First-principles data

formula, symmetry, theory, remark, calculated band gap [eV], measured
cesium tin tribromide, R3̄c, evGW@r2SCAN, -, 1.69, -
scheelite-type dysprosium niobate, -, hybrid DFT (HSE06), 4f levels left out, 5.46, "DyNbO4 (monoclinic fergusonite, C2/c): band gap 4.9 eV (powder, 300 K, diffuse reflectance)"
PbIn₄, P3̄m1, hybrid DFT (HSE06), -, 0.00, -
Ca₂Ba₂P₂O, I4/mmm, r2SCAN+rVV10, -, 0.76, -
Ni₂PrSb₂, P4/nmm, DFT (r2SCAN), 4f levels left out, 0.00, -
Be3HgS3Se, P3m1, hybrid DFT (HSE06), -, 2.16, -
IrRuV₂, P2₁/m, DFT (r2SCAN), -, 0.00, -
Mg₄TeO₇, R3, hybrid DFT (HSE06), -, 3.55, -